DFT results

When C23H34O3 (P1, No. 1) is calculated with r2SCAN+rVV10, the modulus of rigidity is 4.3 GPa, the E is 11.6 GPa, the Poisson's ratio (μ) is 0.36, the density is 1.27 g cm⁻³, the bulk modulus is 12.4 GPa and the A^U is 3.5.
When electrons in La2AlN3 (C2/c) is calculated with HSE06 + SOC, the (PF/τ)_max (300 K) is 7.0 ×10¹⁰ W/(m K² s), the (PF/τ)_max (600 K) is 21 ×10¹⁰ W/(m K² s) and the (PF/τ)_max (900 K) is 37 ×10¹⁰ W/(m K² s).
When an interstitial hydrogen atom in Ca5Sn2As6 (Pbam, No. 55) (in the growth that favours it most) is calculated with r2SCAN+rVV10 with HSE06 band edges, the formation energy for EF in the middle of the band gap is 1.15 eV.
We ran r2SCAN meta-GGA on CaAu2ZnGa2 (P-3m1, No. 164) and found that its avg. Bader charge (Ca) is 1.45 e, its avg. Bader charge (Au) is -1.17 e, its avg. Bader charge (Zn) is 0.45 e and its avg. Bader charge (Ga) is 0.22 e.
When Ge2SeS3 (Cm, No. 8) is calculated with r2SCAN and r2SCAN+rVV10, the optical permittivity ε_opt is 4.76, the ionic dielectric constant is 1.53, the index of refraction is 2.18, the optical birefringence is 0.532, the sub-bandgap reflectance is 0.138 and the electronic contribution to the polarizability is 21.3 Å³ per formula unit.
When BiAlO3 (R-3, No. 148) (at 300 K) is calculated with r2SCAN+rVV10, the median heat-carrier MFP is 91 nm, the median phonon group velocity (heat-carrying modes) is 2.7 km/s and the median τph (heat carriers) is 32 ps.
We ran r2SCAN+D3(BJ) on Sb2SeTe2 (P2_1/m, No. 11) and found that its me* is 0.11 m_e.
We ran r2SCAN+rVV10 on Fm-3m Cu(100) on Pnma BaCu2S2(100) and found that its shortest nearest-neighbor distance across the interface is 2.35 Å and its dipole-induced potential shift at the interface is 0.0958 eV.
When A15 Nb3Sn is calculated with optB88-vdW, the cell volume per atom is 19 Å3/atom. Experiment gives it a volume of 18.42 Å³/atom (diffraction).
We ran r2SCAN meta-GGA on Ti4Co7Ge6 (Im-3m, No. 229) and found that its Fermi-level density of states is 0.49 per eV per atom.
We ran r2SCAN meta-GGA on the (10-17) surface of ThUC2 (R-3m, No. 166) and found that its work function Φ is 2.5 eV.
When Ga5P3Se2S (Pmm2) (at 600 K) is calculated with r2SCAN meta-GGA, the a-axis lattice thermal conductivity is 11 W/(m K), the b-axis lattice thermal conductivity is 5.1 W/(m K) and the c-axis lattice thermal conductivity is 6.5 W/(m K).
When Li2CaGeO4 (I-42m, No. 121) is calculated with r2SCAN meta-GGA (remark: without LO-TO splitting), the top zone-centre optical mode is 732 cm-1.
We ran r2SCAN meta-GGA on BiO2 (Pmc2_1, No. 26) and found that its conduction-band Fröhlich electron–phonon coupling constant is 2.52, its electron polaron binding energy is 116 meV, its Fröhlich α (holes) is 4.59, its polaron binding energy Ep (holes) is 223 meV and its mean energy of the longitudinal polar phonons is 46 meV.
We ran r2SCAN meta-GGA on Sr2ScNpS6 (P2_1/c, No. 14) and found that its cell volume per atom is 24 Å3/atom.
When antifluorite Li2O (+3% uniaxial strain along [001]) is calculated with BLYP, the E(ε) − E(0) is 4.386 meV per atom and the uniaxial tensile stress (negative in compression) is 5.817 GPa.